Simulation summary

r2SCAN+rVV10 run on CsSmSiS4 [P2_12_12_1], calculated at 300 K finished: intragrain lattice thermal conductivity along a for a grain size of 100 nm = 0.76 W m-1 K-1, intragrain lattice thermal conductivity along b for a grain size of 100 nm = 1.3 W m-1 K-1, c-axis κ_ph within one 100 nm crystallite = 0.42 W m-1 K-1
r2SCAN run on Ba2CuZrN3 [P4/mmm] finished: E_f = -1.03 eV/atom
PET-MAD-S 1.6 (machine-learned potential) run on In2Ga3P4Sb [R3m], -4.5% uniaxial strain along [11-20], other dimensions held finished: energy difference ΔE with respect to the unstrained lattice = 19.13 meV/atom, σ (uniaxial, tension positive) = -5.791 GPa
r2SCAN run on SrIn [I4/mmm] finished: G-modulus = 20.5 GPa, Young's modulus (Y) = 50.5 GPa, Poisson's ratio σ = 0.23, D_calc = 5.10 g/cm³, K = 31.3 GPa, elastic anisotropy index Aᵁ = 0.26
r2SCAN+rVV10 run on C12H16O2 [P2_1/c] finished: avg. Bader vol. (C) = 7.7 Å^3, avg. Bader vol. (H) = 6.4 Å^3, avg. Bader vol. (O) = 18.0 Å^3
r2SCAN run on FeRhGe [P4/nmm] finished: shortest Rh–Ge bond length = 2.42 Å, Fe–Fe nearest-neighbor distance = 2.52 Å
r2SCAN+SOC run on HfNbCSn [P-3m1] finished: computed E_gap = 0.00 eV
HSE06 run on alpha-Al2O3 [R-3c], interstitial O next to interstitial O (remark: the host may rearrange around O_i(+2)) finished: pairing energy (> 0 is attractive) for Fermi energy at the valence band edge = 0.08 eV
GW (G₀W₀@r2SCAN) run on orthorhombic MgSiN2 [Pna2_1] finished: computed E_gap = 6.30 eV [lab value: band gap 5.6 eV (X-ray emission and absorption)]
r2SCAN run on YBO3 [R-3c] finished: avg. Bader vol. (Y) = 12.5 Å^3, avg. Bader vol. (B) = 1.6 Å^3, avg. Bader vol. (O) = 15.1 Å^3
HSE06 run on Pr3IrO7 [Cmcm] (remark: 4f levels left out) finished: computed smallest direct gap = 1.37 eV [lab value: optical gap 0.5 eV (roughly, at room temperature, from the optical conductivity, on a single crystal)]
HSEsol run on Pt4MgGa5 [Cm], -1% axial strain in the [001] direction finished: computed E_gap = 0.00 eV
r2SCAN run on YbReO3 [Pnma] finished: mean combined spin moment of each Re atom and the polarization it induces = 2.5 μ_B
r2SCAN+rVV10 run on P63/mmc MnSb(10-11) on P63/mmc SrIn2P2(0001), fit 2 finished: minimum atom–atom distance between film and substrate = 2.55 Å, interface dipole potential = -0.799 eV
r2SCAN+U+rVV10 run on CrOF3 [P41], (100) surface finished: surface energy = 0.30 J/m²
HSE06 run on AgCuCdSiS4 [I-4], Cd on Ag's site finished: ε(+1/0) − E_v = 2.08 eV, E_c − ε(+1/0) = 0.03 eV
r2SCAN+rVV10 run on Tl2TiCl6 [Fm-3m] finished: electric field gradient (EFG) V_zz at thallium nuclei = 0.00 ×10²¹ V/m², electric field gradient (EFG) V_zz at titanium nuclei = 0.00 ×10²¹ V/m², electric field gradient (EFG) V_zz at chlorine nuclei = 6.02 ×10²¹ V/m², asymmetry parameter of the electric field gradient at Cl = 0.00, magnitude of C_Q(Cl) = 11.9 MHz, highest nuclear quadrupole resonance frequency of chlorine = 5.95 MHz
GLLB-SC run on Zr4Rh4SbAs3 [P-43m] finished: electron effective mass m* = 0.32 m0
r2SCAN run on CdLa2SiO6 [R-3], constrained to the MgLa2SiO6 lattice (remark: without LO-TO splitting) finished: ω_max(Γ) = 869 cm^-1
r2SCAN+rVV10 run on melt-quenched amorphous H38Si34N28 (ρ = 1.779 g/cm³) (remark: a learned potential made the glass) finished: specific heat capacity in the harmonic approximation at 500 K = 1.23 J/(g K), specific heat capacity in the harmonic approximation at 600 K = 1.33 J/(g K)
r2SCAN run on GaAl3N3P [Cm], (010) biaxial strain, ε = -3% finished: lowest q = 0 optical phonon frequency ν_opt (minus sign if imaginary) = 148.3 cm^-1
r2SCAN run on DyZnPO [R-3m] finished: 2p orbital population per O atom (occupied states) = 4.9, normalized first moment of the occupied O 2p projected density of states about the VBM = -4.54 eV
r2SCAN+U run on NiInF6 [P-1] finished: stiffness coefficient c11 = 61.4 GPa, stiffness coefficient c12 = 5.0 GPa, stiffness coefficient c13 = 29.9 GPa, stiffness coefficient c22 = 68.1 GPa, stiffness coefficient c23 = 41.3 GPa, stiffness coefficient c33 = 102 GPa
r2SCAN+rVV10 run on Pt3P4 [Pca2_1] finished: D_calc = 10.58 g/cm³, energy above the convex hull of competing phases = 132 meV/atom, cohesive energy (E_coh) = 5.22 eV/atom, DOS at E_F = 0.30 per eV per atom